First-principles data

At the r²SCAN level, strontium zinc oxide in P3_121 (remark: without LO-TO splitting) shows a highest optical phonon frequency at Γ of 642 cm⁻¹.
According to PET-OMat-S (machine-learned potential), Ta4Nb2C3 in P3m1 (remark: without LO-TO splitting) has a highest optical phonon frequency at Γ of 632 cm⁻¹.
At the SevenNet-0 (machine-learned potential) level, rocksaline MgMoN2 (remark: without LO-TO splitting) shows a highest optical phonon frequency at Γ of 803 cm⁻¹.
According to r2SCAN+D3(BJ)-ATM, In3AlP3As in Amm2 (remark: without LO-TO splitting) has a highest optical phonon frequency at Γ of 405 cm⁻¹.
According to r²SCAN, ZrNiGe in Pnma (remark: without LO-TO splitting) has a highest optical phonon frequency at Γ of 280 cm⁻¹.
According to LDA, LaCoSn5 in P4/mmm (remark: without LO-TO splitting) has a highest optical phonon frequency at Γ of 171 cm⁻¹.
According to r²SCAN, BaLaCuS3 in Pnma (remark: without LO-TO splitting) has a highest optical phonon frequency at Γ of 291 cm⁻¹.
According to rVV10, bismuthinite (bismuth trisulfide) in Pnma (remark: without LO-TO splitting) has a highest optical phonon frequency at Γ of 279 cm⁻¹.
According to r²SCAN, Pb3TiO5 in Pmc2_1 (remark: without LO-TO splitting) has a highest optical phonon frequency at Γ of 772 cm⁻¹.
According to r²SCAN, Sc6Pd7Al16 in Fm-3m (remark: without LO-TO splitting) has a highest optical phonon frequency at Γ of 371 cm⁻¹.
At the HSE06 level, Ir2In2B in Immm (at 3 GPa) (remark: without LO-TO splitting) shows a highest optical phonon frequency at Γ of 635 cm⁻¹.
At the rev-vdW-DF2 level, YSeCl in Pmmn (remark: without LO-TO splitting) shows a highest optical phonon frequency at Γ of 257 cm⁻¹.
According to r2SCAN+rVV10, CuAuGa2Te4 in I-4 (remark: without LO-TO splitting) has a highest optical phonon frequency at Γ of 213 cm⁻¹.
According to r²SCAN, Ba2BiTaO6 in R-3 (remark: without LO-TO splitting) has a highest optical phonon frequency at Γ of 776 cm⁻¹.
According to PET-OMat-S (machine-learned potential), ZrAuAg2 in I4/mmm (remark: without LO-TO splitting) has a highest optical phonon frequency at Γ of 178 cm⁻¹.
According to PBEsol, orthorhombic perovskite barium titanium oxide (under +3% shear between [010] and [001]) (remark: without LO-TO splitting) has a highest optical phonon frequency at Γ of 527 cm⁻¹. In experiments on unstrained BaTiO3 (Amm2), the highest zone-centre phonon is 532 cm⁻¹ (Raman scattering).
At the r²SCAN level, titania in I-42d (remark: without LO-TO splitting) shows a highest optical phonon frequency at Γ of 987 cm⁻¹. In the lab, TiO2 (rutile, P42/mnm) shows a highest zone-centre phonon of 826 cm⁻¹ (single crystal, B2g mode).
At the r2SCAN+U level, Sr2La3CoFe4O15 in R3m (remark: has imaginary modes; without LO-TO splitting) shows a highest optical phonon frequency at Γ of 737 cm⁻¹.
At the r²SCAN level, Fe6Si2B in P-62m (remark: without LO-TO splitting) shows a highest optical phonon frequency at Γ of 613 cm⁻¹.
At the r²SCAN level, Ag2CdSnS4 in Pm (under uniaxial strain of +4.5% in the [100] direction, other dimensions fixed) (remark: without LO-TO splitting) shows a highest optical phonon frequency at Γ of 340 cm⁻¹.
At the r²SCAN level, Na2Ca3Si3O10 in C2/c (remark: without LO-TO splitting) shows a highest optical phonon frequency at Γ of 1026 cm⁻¹.
According to r²SCAN, CdMnS2 in R3m (remark: not the ground state; without LO-TO splitting) has a highest optical phonon frequency at Γ of 305 cm⁻¹.
According to r2SCAN+D3(BJ), TaPtS3Se in P3m1 (remark: without LO-TO splitting) has a highest optical phonon frequency at Γ of 360 cm⁻¹.
At the r²SCAN level, ZnTiTeO6 in P-31c (remark: without LO-TO splitting) shows a highest optical phonon frequency at Γ of 722 cm⁻¹.